DFT results

Calculations on BaGa4Al3 (space group P4/mmm) with LDA yield a density of states within about 0.4 eV of the Fermi level of 0.293 states/eV per atom.
Calculations on Rb3KNa2Br6 (space group C2/m) with r2SCAN+rVV10 shifted to the HSE06 gap yield a refractive index at long wavelengths of 1.64, an electronic permittivity of 2.67, a refractive index at 589 nm of 1.66, a birefringence at long wavelengths of 0.004, a birefringence at 589 nm of 0.005 and a Abbe number of 37.
With r²SCAN, we obtain for Ba6Ru3O12Cl2 (space group P-3m1) an electron mass (in the ab plane) of 7.9 m_e.
Calculations on AgGaTe2 (space group P21/c) with r2SCAN+rVV10 yield a mean Bader basin volume (Ag) of 22.8 Å³, a mean Bader basin volume (Ga) of 18.4 Å³ and a mean Bader basin volume (Te) of 37.9 Å³.
Calculations on N on O's site in CaGeSiO5 (space group C2/c) (site 8f at 0.19 0.43 0.91) with r2SCAN with HSE06 band edges (remark: further charges may be stable) yield a zero phonon line (electron capture at charge 0) of 3.34 eV, a relaxation energy (electron capture at charge 0) of 1.48 eV, a mean phonon energy (electron capture at charge 0) of 70 meV, a lower bound on the Huang Rhys factor (electron capture at charge 0) of 21.2, a classical barrier to nonradiative capture (electron capture at charge 0) of 0.59 eV and an emission peak if radiative (electron capture at charge 0) of 1.86 eV.
With PBE+D3, we obtain for antifluorite Li2Te a lattice constant a of 6.349 Å. In experiments on it, a = 6.47 Å (CaF2 type).
With r²SCAN, we obtain for Sc5Mg2Ni2Cu (space group P4/mbm) a unscreened plasma energy of free electrons of 2.80 eV, a least unscreened plasma energy over polarisations of 2.31 eV, a lowest plasmon of 12.59 eV, a plasmonic quality −ε1/ε2 at 633 nm of 0.31, a sunlight absorbed by an opaque piece of 40 % and a daylight through a 10 nm film of 32 %.
Calculations on the (11-20) surface of RbLiRuF6 (space group P312) (10.6 Å film) with GGA-PBEsol yield a largest spin moment on one atom of 2.200 μB.
With r2SCAN with HSE06 band edges, we obtain for the Cl_O defect in TlCd(NO2)3 (space group R3) (site 9b at 0.0 0.77 0.29) a unpaired electrons (charge +1) of 0.00, a unpaired electrons (charge 0) of 1 and a unpaired electrons (charge -1) of 0.00.
Calculations on KCeGeS4 (space group P2_1) with r2SCAN+rVV10 yield an electron density of states mass of 12 m_e, an effective density of conduction states at 300 K of 1e+21 per cm³, a distance to the next conduction band of its spin of 0.00 eV, a distance to the conduction bottom of the other spin of 0.42 eV, a hole density of states mass of 15 m_e and an effective density of valence states at 300 K of 1.4e+21 per cm³.
Calculations on LuY15O24 (space group C2) (at 600 K) with r²SCAN yield a median free path (heat carriers) of 59 nm, a median speed (heat carriers) of 3.3 km/s and a median lifetime (heat carriers) of 13 ps.
With r²SCAN, we obtain for MgIn3Sn2 (space group Cmmm) a states at Fermi level with spin-orbit coupling of 0.43 per eV per atom.
With r²SCAN, we obtain for Mg7Ag2Zn2 (space group Imm2) an interband ε2 (0.5 eV) of 142, an interband ε2 (0.75 eV) of 86, an interband ε2 (1 eV) of 49, an interband ε2 (1.25 eV) of 33, an interband ε2 (1.5 eV) of 28 and an interband ε2 (2 eV) of 15.
With r²SCAN, we obtain for TiPd2Pt9 (space group P4/mmm) a field gradient Vzz (Ti) of -1.01 ×10²¹ V/m², a field gradient's asymmetry (Ti) of 0.00, a quadrupole coupling size (Ti) of 6.00 MHz, a highest NQR line (Ti) of 1.29 MHz, a field gradient Vzz (Pd) of -1.84 ×10²¹ V/m² and a field gradient's asymmetry (Pd) of 0.00.
Calculations on Ti4RhPd3 (space group P4/mmm) with r²SCAN yield a colour CIELAB (L*) of 76, a colour CIELAB (a*) of 3, a colour CIELAB (b*) of 3 and a colour CIELAB (C*) of 5.
With PBEsol+DMFT, we obtain for a slab model of the (001) surface of Mn4Al3 (about 10 Å thick ({100} on the underlying cubic axes), with Ga for the outermost Al) a largest lasting moment of a d shell in the paramagnet of 0.953 μB, a largest instantaneous moment of a d shell of 2.192 μB and a mass enhancement of the quasiparticles of 1.851.
With r2SCAN+rVV10, we obtain for C15H12Br2O3 (space group P-1) a nearest neighbours (C–H) of 1.08 Å, a nearest neighbours (C–O) of 1.23 Å, a nearest neighbours (C–C) of 1.38 Å and a nearest neighbours (C–Br) of 1.89 Å.
With r²SCAN, we obtain for Ta6Mo5Zn (space group Immm) a states at Fermi level with spin-orbit coupling of 0.63 per eV per atom.
Calculations on Ca2ZnGa7 (space group P-4m2) with r²SCAN yield a density of 5.41 g/cm³, an energy above competing phases of 1 meV/atom, a cohesive energy of 2.98 eV/atom and a states at Fermi level of 0.21 per eV per atom.
Calculations on YScIrPd (space group F-43m) with r²SCAN yield an interband ε2 (0.5 eV) of 13, an interband ε2 (0.75 eV) of 31, an interband ε2 (1 eV) of 27, an interband ε2 (1.25 eV) of 22, an interband ε2 (1.5 eV) of 25 and an interband ε2 (2 eV) of 13.
With r2SCAN+rVV10 shifted to the HSE06 gap, we obtain for LiAg2Br2Cl (space group Cmc2_1) a refractive index at long wavelengths of 1.85, an electronic permittivity of 3.42, a refractive index at 589 nm of 1.90, a birefringence at long wavelengths of 0.011, a birefringence at 589 nm of 0.014 and a Abbe number of 24.
Calculations on Mg2FeSbO6 (space group P2_1/m) with r2SCAN+U yield a net moment of 0.00 μB/atom.
With r2SCAN+U, we obtain for La2CoMnO6 (space group P21/c) (at 600 K) a median free path (heat carriers) of 16 nm, a median speed (heat carriers) of 2.9 km/s and a median lifetime (heat carriers) of 5.1 ps.
Calculations on zinc-blende SiGe (space group F-43m) (+3.6% shear strain between [001] and [110]) with Tersoff (force field) (remark: without LO-TO splitting) yield a top optical phonon of 455 cm-1. In experiments on Si0.5Ge0.5 (diamond-type random alloy, Fd-3m), the highest zone-centre phonon is 490 cm⁻¹ (film, 300 K, Raman scattering).
With r²SCAN, we obtain for Ca2As2O7 (space group P-1) an electron density of states mass of 0.49 m_e, an effective density of conduction states at 300 K of 8.6e+18 per cm³, a distance to the next conduction band of 1.56 eV, a hole mass of 6.6 m_e, a hole density of states mass of 9.1 m_e and an effective density of valence states at 300 K of 6.9e+20 per cm³.
Calculations on the Co (0001) (P6_3/mmc)/ZnS (111)A (F-43m) interface with r2SCAN+rVV10 with HSE06 band edges (remark: this method failed a lab check: a barrier's change between two metals on one substrate) yield an electron barrier of 2.03 eV and a hole barrier of 1.37 eV.
Calculations on Sc5NbGa6 (space group C2/m) with r²SCAN yield an energy of formation of -0.56 eV/atom.
With r²SCAN, we obtain for La6Si2Sb (space group Immm) a nearest neighbours (Si–Si) of 2.41 Å, a nearest neighbours (La–Si) of 3.09 Å and a nearest neighbours (La–Sb) of 3.36 Å.
With WC, we obtain for CdHgSnGeAs4 (space group I-4) a theoretical band gap of 0.00 eV.
Calculations on migration of the tin interstitial in AlAs (zinc-blende, neutral charge state) with RPA+ on HSE06's orbitals yield a migration barrier (in all three dimensions) of 0.79 eV.
Calculations on β-NiUO4 with r2SCAN+U yield a distance to the next valence band of its spin of 0.04 eV.
Calculations on Sc4ZnGa3 (space group R-3m) with r²SCAN yield an energy of formation of -0.60 eV/atom.